DFT results

With r2SCAN+rVV10, we obtain for In2Eu2Sr2N (space group I41/amd) (remark: the magnetic order is undecided) a maximum local moment m_max of 6.64 Bohr magnetons and an E(lowest non-FM order) − E(FM) of -3 meV per magnetic atom.
Calculations on MnNb2B2 (space group P4/mbm) with r2SCAN yield a maximum local moment m_max of 2.30 Bohr magnetons, a saturation magnetization of 0.00 T, a modulus of the electron spin polarization P(EF) of 0.00 % and an E(lowest non-FM order) − E(FM) of -14 meV per magnetic atom.
With r2SCAN+U+rVV10, we obtain for Fe9O10 (space group P-1) a maximum local moment m_max of 3.91 Bohr magnetons.
With r2SCAN+U, we obtain for double perovskite WMnCa2O6 a maximum local moment m_max of 4.20 Bohr magnetons, a saturation magnetization of 0.00 T and an E(lowest non-FM order) − E(FM) of -7 meV per magnetic atom. In experiments on it, the ordered moment is 4.91 μB (for Mn, 1.9 K, neutron powder diffraction).